Task: estimate the r²SCAN result for tetragonal Pt2LaSbAs (P4/nmm).
Answer: shortest Pt–As distance 2.53 angstrom, shortest Pt–Sb distance 2.63 angstrom and shortest La–As distance 3.34 angstrom

Task: estimate the r²SCAN result for trigonal intermetallic Ni2Ga2Sn (P-3m1).
Answer: D_calc 8.219 g/cm3, mean nearest-neighbour (NN) spacing 2.408 angstrom, unit-cell edge length a 4.247 angstrom, cell parameter along the c axis 4.858 angstrom and average distance from the Sn site to its 6 nearest neighbors 2.552 angstrom

Task: estimate the r2SCAN+rVV10 result for trigonal nickel diselenide (P-3m1).
Answer: calculated E_gap 0.0 eV

Q: What does r²SCAN give for the (001) surface of Mn2Pd9Sb (P4/mmm)?
A: The WF is 4.4 eV.

Task: estimate the GGA-PBE result for Nowotny–Juza lithium zinc phosphide.
Answer: mean atomic volume 16 Å³ per atom
As measured, LiZnP (F-43m) has a volume of 16.08 Å³/atom (diffraction).

Task: estimate the r²SCAN result for orthorhombic molybdenum aluminum silicide (MoAlSi) (Fdd2).
Answer: Mo 4d PDOS at EF (states/eV/Mo atom) 1.30, Al 3p PDOS at EF (states/eV/Al atom) 0.12 and Si 3p PDOS at EF (states/eV/Si atom) 0.099

Q: What does r²SCAN give for tetragonal intermetallic NdMn12 (I-4m2)?
A: The elastic modulus c11 is 169 GPa, the elastic modulus c12 is -2.9 GPa, the elastic modulus c13 is 31.8 GPa, the elastic modulus c33 is 125 GPa, the elastic modulus c44 is 61.7 GPa and the elastic modulus c66 is 40.1 GPa.

Q: What does r²SCAN give for Bi2O2(BO3) (Cmc21)?
A: The total DOS at the Fermi energy calculated with SOC is 0.27 per eV per atom.